First-principles data

Q: What does r²SCAN give for Y5Ni2Si (I4/mcm, no. 140)?
A: The formation energy relative to the convex hull is 40 meV atom⁻¹, the cohesive energy (E_coh) is 4.74 eV atom⁻¹, the DOS at the Fermi level is 0.87 per eV per atom, the Sommerfeld parameter γ from the bare DOS at EF is 16.32 mJ/(mol K²) and the crystal density is 5.31 g/cc.

Task: estimate the r²SCAN result for Zr2CTe (R3m, no. 160).
Answer: formation energy relative to the convex hull 19 meV atom⁻¹, cohesive energy (E_coh) 6.35 eV atom⁻¹, DOS at the Fermi level 0.18 per eV per atom, Sommerfeld parameter γ from the bare DOS at EF 1.68 mJ/(mol K²), crystal density 7.34 g/cc and formation enthalpy with spin-orbit coupling -1.027 eV atom⁻¹

Task: estimate the PBEsol+DMFT result for RuWCN (I41md).
Answer: linear specific heat coefficient γ 6.140 mJ/(mol K²)

Task: estimate the r²SCAN, harmonic result for Heusler GdPd2In.
Answer: upper-to-lower edge frequency ratio of the lowest phonon band gap (r2SCAN, 1 if no gap) 1, ZPVE (r²SCAN) 17.0 meV atom⁻¹ and entropy of lattice vibrations at 298 K at the r2SCAN level 190.8 J/(mol K)

Task: estimate the PBEsol+DMFT result for Ru2Si (Fm-3m, no. 225) (4 GPa).
Answer: linear specific heat coefficient γ 9.243 mJ/(mol K²)

Q: What does a learned potential, harmonic, at constant volume, on a structure that the potential relaxed and DFT didn't give for Ni2Mn3O8 (Pmn21, no. 31)?
A: The harmonic heat capacity at 298 K by a learned potential is 231 J/(mol K).

Task: estimate the r²SCAN+rVV10 result for AgIn3As2Se2 (P-4m2).
Answer: phonon entropy at 50 K 64.8 J/(mol K), phonon entropy at 100 K 142.4 J/(mol K), phonon entropy at 200 K 256.8 J/(mol K), phonon entropy at 298 K 332.0 J/(mol K), phonon entropy at 600 K 468.0 J/(mol K) and phonon entropy at 1000 K 568.8 J/(mol K)

Q: What does r²SCAN give for La16Co5Ir3 (Cm)?
A: The formation energy relative to the convex hull is 86 meV atom⁻¹, the cohesive energy (E_coh) is 4.71 eV atom⁻¹, the DOS at the Fermi level is 0.89 per eV per atom, the Sommerfeld parameter γ from the bare DOS at EF is 50.4 mJ/(mol K²), the crystal density is 6.69 g/cc and the formation enthalpy with spin-orbit coupling is -0.203 eV atom⁻¹.

Q: What does PBEsol+DMFT give for L12 PtPd3 (Pm-3m) (-3% biaxial strain in the (001) plane)?
A: The linear specific heat coefficient γ is 16.804 mJ/(mol K²).

Task: estimate the r²SCAN result for Zr2NiPtCu2In2 (P-4m2).
Answer: formation energy relative to the convex hull 22 meV atom⁻¹, cohesive energy (E_coh) 4.80 eV atom⁻¹, DOS at the Fermi level 0.35 per eV per atom, Sommerfeld parameter γ from the bare DOS at EF 6.64 mJ/(mol K²), crystal density 9.96 g/cc and formation enthalpy with spin-orbit coupling -0.513 eV atom⁻¹

Q: What does r²SCAN give for LiCa2IrO6 (P21/c)?
A: The formation energy relative to the convex hull is 16 meV atom⁻¹, the cohesive energy (E_coh) is 5.00 eV atom⁻¹, the DOS at the Fermi level is 0.34 per eV per atom, the Sommerfeld parameter γ from the bare DOS at EF is 8.0 mJ/(mol K²), the crystal density is 5.48 g/cc and the formation enthalpy with spin-orbit coupling is -2.020 eV atom⁻¹.

Q: What does r²SCAN give for SrInGa2 (Pnma)?
A: The formation energy relative to the convex hull is 30 meV atom⁻¹, the cohesive energy (E_coh) is 2.97 eV atom⁻¹, the DOS at the Fermi level is 0.32 per eV per atom, the Sommerfeld parameter γ from the bare DOS at EF is 2.96 mJ/(mol K²) and the crystal density is 5.69 g/cc.

Task: estimate the r²SCAN+rVV10 result for ordered In0.25Ga0.75Sb (P-43m, no. 215).
Answer: phonon entropy at 50 K 12.8 J/(mol K), phonon entropy at 100 K 31.8 J/(mol K), phonon entropy at 200 K 60.2 J/(mol K), phonon entropy at 298 K 78.8 J/(mol K), phonon entropy at 600 K 112.8 J/(mol K) and phonon entropy at 1000 K 138.2 J/(mol K)

Q: What does PET-OMAD-S (machine-learned potential) give for rock-salt zirconium carbide (ZrC) (Fm-3m, no. 225)?
A: The orientation-averaged linear thermal expansion coefficient αL(300 K) is 4.318 10⁻⁶/K, the overall Grueneisen parameter (T = 300 K) is 1.198, the CP(T = 300 K) is 38.22 J/(mol K) and the third-law entropy at 298.15 K is 34.80 J/(mol K).
Experimentally, it has a linear thermal expansion coefficient of 6.73 10⁻⁶/K (293 to 1373 K), a heat capacity of 37.8 J/(mol K) (B1) and a standard entropy of 33.3 J/(mol K) (cubic, 298 K).

Task: estimate the r²SCAN result for Y2RuZn (P4/mmm).
Answer: formation energy relative to the convex hull 45 meV atom⁻¹, cohesive energy (E_coh) 4.35 eV atom⁻¹, DOS at the Fermi level 0.65 per eV per atom, Sommerfeld parameter γ from the bare DOS at EF 6.12 mJ/(mol K²) and crystal density 6.86 g/cc

Task: estimate the r²SCAN result for Sc2MgNi3 (P4/mmm, no. 123).
Answer: formation energy relative to the convex hull 52 meV atom⁻¹, cohesive energy (E_coh) 4.30 eV atom⁻¹, DOS at the Fermi level 0.58 per eV per atom, Sommerfeld parameter γ from the bare DOS at EF 8.22 mJ/(mol K²) and crystal density 5.35 g/cc

Task: estimate the r²SCAN result for Zr5Zn3In (P63/mcm).
Answer: formation energy relative to the convex hull 82 meV atom⁻¹, cohesive energy (E_coh) 4.17 eV atom⁻¹, DOS at the Fermi level 0.76 per eV per atom, Sommerfeld parameter γ from the bare DOS at EF 16.11 mJ/(mol K²) and crystal density 7.11 g/cc

Q: What does r²SCAN+U give for Ba2ZrVO6 (I4/mmm, no. 139)?
A: The Cv(50 K) is 35 J/(mol K), the Cv(100 K) is 95 J/(mol K), the Cv(200 K) is 171 J/(mol K), the Cv(298 K) is 205 J/(mol K), the Cv(600 K) is 236 J/(mol K) and the Cv(1000 K) is 244 J/(mol K).

Task: estimate the PBEsol+DMFT result for a (001)-oriented surface of CoNi5 (P2/m, no. 10) (slab thickness = 6.0 Å).
Answer: linear specific heat coefficient γ 195.24 mJ/(mol K²)

Task: estimate the r²SCAN result for silicon carbide (SiC) (Pnnm, no. 58).
Answer: min. optical phonon freq. at Γ (imag. as negative) 205.9 1/cm, orientation-averaged linear thermal expansion coefficient αL(300 K) 2.335 10⁻⁶/K, overall Grueneisen parameter (T = 300 K) 0.680, CP(T = 300 K) 28.30 J/(mol K) and third-law entropy at 298.15 K 18.112 J/(mol K)
In experiments on SiC (phase not stated), the Grüneisen parameter is 0.76 (300 K) and the heat capacity is 27 J/(mol K) (293 K, high purity). In experiments on SiC (α, P63mc), the linear thermal expansion coefficient is 4.3 10⁻⁶/K (particles) and the standard entropy is 16.6 J/(mol K) (298 K).

Q: What does r²SCAN give for Sc4PS2 (Cmcm, no. 63)?
A: The formation energy relative to the convex hull is 43 meV atom⁻¹, the cohesive energy (E_coh) is 5.32 eV atom⁻¹, the DOS at the Fermi level is 0.62 per eV per atom, the Sommerfeld parameter γ from the bare DOS at EF is 10.29 mJ/(mol K²) and the crystal density is 3.49 g/cc.

Q: What does r²SCAN+rVV10 give for CsTl2Br4 (Cmcm, no. 63)?
A: The formation energy relative to the convex hull is 83 meV atom⁻¹, the cohesive energy (E_coh) is 2.75 eV atom⁻¹, the DOS at the Fermi level is 0.51 per eV per atom, the Sommerfeld parameter γ from the bare DOS at EF is 8.47 mJ/(mol K²), the crystal density is 5.65 g/cc and the formation enthalpy with spin-orbit coupling is -1.079 eV atom⁻¹.

Q: What does r²SCAN give for Sc4FeTe (C2/c, no. 15)?
A: The formation energy relative to the convex hull is 84 meV atom⁻¹, the cohesive energy (E_coh) is 4.27 eV atom⁻¹, the DOS at the Fermi level is 0.48 per eV per atom, the Sommerfeld parameter γ from the bare DOS at EF is 6.72 mJ/(mol K²), the crystal density is 4.57 g/cc and the formation enthalpy with spin-orbit coupling is -0.423 eV atom⁻¹.

Q: What does r²SCAN give for SrAg2SnGe (I4mm, no. 107)?
A: The formation energy relative to the convex hull is 10 meV atom⁻¹, the cohesive energy (E_coh) is 3.30 eV atom⁻¹, the DOS at the Fermi level is 0.30 per eV per atom, the Sommerfeld parameter γ from the bare DOS at EF is 3.55 mJ/(mol K²), the crystal density is 6.98 g/cc and the formation enthalpy with spin-orbit coupling is -0.362 eV atom⁻¹.

Task: estimate the r²SCAN+U result for Ni3Fe(PO4)4 (Pm, no. 6).
Answer: formation energy relative to the convex hull 117 meV atom⁻¹, DOS at the Fermi level 0.12 per eV per atom, Sommerfeld parameter γ from the bare DOS at EF 7.0 mJ/(mol K²) and crystal density 3.93 g/cc

Task: estimate the r²SCAN+U result for Bi5Fe2O12 (C2/m, no. 12).
Answer: Cv(50 K) 87 J/(mol K), Cv(100 K) 198 J/(mol K), Cv(200 K) 340 J/(mol K), Cv(298 K) 401 J/(mol K), Cv(600 K) 454 J/(mol K) and Cv(1000 K) 466 J/(mol K)

Q: What does r²SCAN, quasi-harmonic to first order, at constant pressure, with the electrons' part, if any give for α-boron suboxide (B6O)?
A: The r2SCAN-calculated heat capacity Cp at 300 K is 72.1 J/(mol K).
In experiments on B0.857143O0.142857 (alloy, R-3m), the heat capacity is 10.24 J/(mol K) (298.15 K, calorimetric data of Tsagareishvili et al.).

Q: What does r²SCAN give for Au4Ga2Sn (R-3m)?
A: The formation energy relative to the convex hull is 62 meV atom⁻¹, the cohesive energy (E_coh) is 3.34 eV atom⁻¹, the DOS at the Fermi level is 0.37 per eV per atom, the Sommerfeld parameter γ from the bare DOS at EF is 6.09 mJ/(mol K²), the crystal density is 12.14 g/cc and the formation enthalpy with spin-orbit coupling is -0.116 eV atom⁻¹.

Q: What does r²SCAN give for Zr5CoSn3 (P63/mcm)?
A: The formation energy relative to the convex hull is 1 meV atom⁻¹, the cohesive energy (E_coh) is 5.35 eV atom⁻¹, the DOS at the Fermi level is 0.73 per eV per atom, the Sommerfeld parameter γ from the bare DOS at EF is 15.48 mJ/(mol K²), the crystal density is 7.62 g/cc and the formation enthalpy with spin-orbit coupling is -0.577 eV atom⁻¹.

Q: What does r²SCAN+rVV10 give for LaCeSbBr2 (P3m1, no. 156)?
A: The formation energy relative to the convex hull is 14 meV atom⁻¹, the cohesive energy (E_coh) is 4.67 eV atom⁻¹, the DOS at the Fermi level is 0.57 per eV per atom, the Sommerfeld parameter γ from the bare DOS at EF is 6.70 mJ/(mol K²), the crystal density is 5.42 g/cc and the formation enthalpy with spin-orbit coupling is -1.804 eV atom⁻¹.

Task: estimate the PET-OMAD-S (machine-learned potential) result for HfSe (P-6m2, no. 187).
Answer: min. optical phonon freq. at Γ (imag. as negative) 223.0 1/cm, orientation-averaged linear thermal expansion coefficient αL(300 K) 8.175 10⁻⁶/K, overall Grueneisen parameter (T = 300 K) 1.597, CP(T = 300 K) 47.72 J/(mol K) and third-law entropy at 298.15 K 66.32 J/(mol K)

Q: What does r²SCAN give for Nd5Ni6In11 (Cmmm)?
A: The formation energy relative to the convex hull is 0.0 meV atom⁻¹, the DOS at the Fermi level is 0.36 per eV per atom, the Sommerfeld parameter γ from the bare DOS at EF is 18.9 mJ/(mol K²) and the crystal density is 8.30 g/cc.